First-principles data

Crystal; Symmetry; Case; measured; Theory; Remark; Result
tetragonal AgZnAsO4; I-4; -; -; HSE06; doubtful: two programs disagree under PBEsol; lattice constant c 8.377 Å
hexagonal Ba3RhC3N3; P63/m; uniaxial [11-20] strain of -0.8%; unstrained Ba3RhC3N3 (P63/m): a = 9.233, c = 5.816 Å (293 K, synchrotron powder diffraction); r2SCAN; -; "lattice constant c 5.817 Å; density 4.569 g/cm³; mean distance to the nearest neighbour 1.754 Å; shortest distance from Ba to its first shell of neighbours 2.743 Å; longest distance from Ba to its first shell of neighbours 3.585 Å; mean transverse strain 0.258 %"
trigonal TiMoTe4; P-3m1; Te-site I (I_Te) (site 1 of 4), 1 in every 24 substituted; -; r²SCAN+rVV10; doubtful: two programs disagree under rev-vdW-DF2; lattice constant c 28.17 Å
rhombohedral Ge4SnSSe4; R3m; uniaxial [1-100] strain of +0.75%; -; r2SCAN; -; "lattice constant c 53.81 Å; density 5.198 g/cm³; mean distance to the nearest neighbour 2.639 Å; shortest distance from Se to its first shell of neighbours 2.629 Å; longest distance from Se to its first shell of neighbours 3.173 Å; mean transverse strain -0.362 %"